PBEsol on HSE06 bands + SOC predicts that HfSiC2 [P3m1] has an orientation-averaged electron mobility at 300 K of 570.3 cm² V⁻¹ s⁻¹, a μn (⊥ c, T = 300 K) of 790.6 cm² V⁻¹ s⁻¹, an electron mobility (∥ c, 300 K) of 129.7 cm² V⁻¹ s⁻¹, an electron mobility μe in the loading direction at T = 300 K of 790.6 cm² V⁻¹ s⁻¹, a μn (⊥ stress, avg., 300 K) of 460.2 cm² V⁻¹ s⁻¹ and a directionally averaged hole mobility at 300 K of 28.21 cm² V⁻¹ s⁻¹.

PBEsol on HSE06 bands + SOC gives Mg2Si [Fm-3m] an orientation-averaged electron mobility at 300 K of 527.5 cm² V⁻¹ s⁻¹, an average in-plane electron mobility at 300 K (strain plane) of 527.5 cm² V⁻¹ s⁻¹, an electron mobility perpendicular to the strained plane at 300 K of 527.5 cm² V⁻¹ s⁻¹, a directionally averaged hole mobility at 300 K of 157.6 cm² V⁻¹ s⁻¹, a ⟨μh⟩ in the strained plane (300 K) of 157.6 cm² V⁻¹ s⁻¹ and a hole mobility μh normal to the plane of strain at 300 K of 157.6 cm² V⁻¹ s⁻¹. When it is measured, the electron mobility is 405 cm²/(V s) (300 K, Hall mobility) and the hole mobility is 70 cm²/(V s) (antifluorite, 298 K).

PBEsol on HSE06 bands + SOC gives InGaN2 [R-3m] an orientation-averaged electron mobility at 300 K of 589.1 cm² V⁻¹ s⁻¹, a μn (⊥ c, T = 300 K) of 583.3 cm² V⁻¹ s⁻¹, an electron mobility (∥ c, 300 K) of 600.6 cm² V⁻¹ s⁻¹, an electron mobility μe in the loading direction at T = 300 K of 600.6 cm² V⁻¹ s⁻¹, a μn (⊥ stress, avg., 300 K) of 583.3 cm² V⁻¹ s⁻¹ and a directionally averaged hole mobility at 300 K of 73.16 cm² V⁻¹ s⁻¹.

PBEsol on HSE06 bands + SOC predicts that zinc-blende ZnTe (under uniaxial strain of +1% in the [111] direction) has an orientation-averaged electron mobility at 300 K of 1416 cm² V⁻¹ s⁻¹, an electron mobility μe in the loading direction at T = 300 K of 1442 cm² V⁻¹ s⁻¹, a μn (⊥ stress, avg., 300 K) of 1402 cm² V⁻¹ s⁻¹, a directionally averaged hole mobility at 300 K of 196.2 cm² V⁻¹ s⁻¹, a μh along the stress axis at 300 K of 113.8 cm² V⁻¹ s⁻¹ and an average μh normal to the stress axis at 300 K of 237.4 cm² V⁻¹ s⁻¹. Experiment gives unstrained ZnTe (F-43m) a hole mobility of 100 cm²/(V s) (298 K). Experiment gives unstrained ZnTe (zincblende, F-43m) an electron mobility of 340 cm²/(V s) (300 K, intrinsic).

PBEsol on HSE06 bands + SOC predicts that ZrPtGe [F-43m] has an orientation-averaged electron mobility at 300 K of 65.37 cm² V⁻¹ s⁻¹, an electron mobility μe in the loading direction at T = 300 K of 65.37 cm² V⁻¹ s⁻¹, a μn (⊥ stress, avg., 300 K) of 65.37 cm² V⁻¹ s⁻¹, a directionally averaged hole mobility at 300 K of 179.0 cm² V⁻¹ s⁻¹, a μh along the stress axis at 300 K of 179.0 cm² V⁻¹ s⁻¹ and an average μh normal to the stress axis at 300 K of 179.0 cm² V⁻¹ s⁻¹.

PBEsol on HSE06 bands + SOC gives CsAu [Pm-3m] (-2.4% (110) biaxial strain) an orientation-averaged electron mobility at 300 K of 204.3 cm² V⁻¹ s⁻¹, an average in-plane electron mobility at 300 K (strain plane) of 207.5 cm² V⁻¹ s⁻¹, an electron mobility perpendicular to the strained plane at 300 K of 198.1 cm² V⁻¹ s⁻¹, a directionally averaged hole mobility at 300 K of 541.5 cm² V⁻¹ s⁻¹, a ⟨μh⟩ in the strained plane (300 K) of 562.4 cm² V⁻¹ s⁻¹ and a hole mobility μh normal to the plane of strain at 300 K of 499.7 cm² V⁻¹ s⁻¹.

PBEsol on HSE06 bands + SOC predicts that GaAlP2 [P3m1] (+1% (0001) biaxial strain) has an orientation-averaged electron mobility at 300 K of 322.9 cm² V⁻¹ s⁻¹, an average in-plane electron mobility at 300 K (strain plane) of 336.3 cm² V⁻¹ s⁻¹, an electron mobility perpendicular to the strained plane at 300 K of 296.0 cm² V⁻¹ s⁻¹, a directionally averaged hole mobility at 300 K of 139.9 cm² V⁻¹ s⁻¹, a ⟨μh⟩ in the strained plane (300 K) of 154.0 cm² V⁻¹ s⁻¹ and a hole mobility μh normal to the plane of strain at 300 K of 111.6 cm² V⁻¹ s⁻¹.

PBEsol on HSE06 bands + SOC predicts that zinc-blende SiC (under 15 GPa) has an orientation-averaged electron mobility at 300 K of 2223 cm² V⁻¹ s⁻¹ and a directionally averaged hole mobility at 300 K of 150.3 cm² V⁻¹ s⁻¹. Experimentally, SiC (F-43m) at ambient pressure has an electron mobility of 800 cm²/(V s) (295 K, Hall mobility). Experimentally, SiC (β (cubic), F-43m) at ambient pressure has a hole mobility of 50 cm²/(V s).